When Na3Mg2WO6 [C2/m] is calculated with HSE06, the sizes of the largest moments within atomic spheres (W) is 0.43 μB.

When Cd2Cr3O8 [P-1] is calculated with HSE06, the sizes of the largest moments within atomic spheres (Cr) is 1.73 μB.

We ran HSE06 on Cu2MnCl4 [Cmmm] and found that its sizes of the largest moments within atomic spheres (Mn) is 4.47 μB.

When Ba2SrTaO6 [C2/m] is calculated with HSE06, the sizes of the largest moments within atomic spheres (O) is 0.27 μB.

When Tl2CuICl3 [Immm] is calculated with HSE06, the sizes of the largest moments within atomic spheres (Cu) is 0.56 μB.

We ran HSE06 on PbHgMnO4 [Imma] and found that its sizes of the largest moments within atomic spheres (Mn) is 4.08 μB.

We ran HSE06 on C11H16Cl2CuN4 [P-1] and found that its sizes of the largest moments within atomic spheres (Cu) is 0.69 μB.

We ran HSE06 on K2InVF6 [P-1] and found that its sizes of the largest moments within atomic spheres (V) is 1.54 μB.

We ran HSE06 on Bi2NiTiO6 [R3] and found that its sizes of the largest moments within atomic spheres (Ni) is 1.71 μB.

When Ba2Pr2Co4O11 [P2/m] is calculated with HSE06 (remark: 4f moments left out), the sizes of the largest moments within atomic spheres (Co) is 3.01 μB and the sizes of the largest moments within atomic spheres (O) is 0.24 μB.

When NaLiNi(PO4)F [P21/c] is calculated with HSE06, the sizes of the largest moments within atomic spheres (Ni) is 1.75 μB.

In the lab, Rb2MnF5 (P4/mmm) shows an ordered moment of 3.3 μB (for Mn, neutron powder diffraction). We ran HSE06 on Rb2MnF5 [P4/mmm] and found that its sizes of the largest moments within atomic spheres (Mn) is 3.29 μB.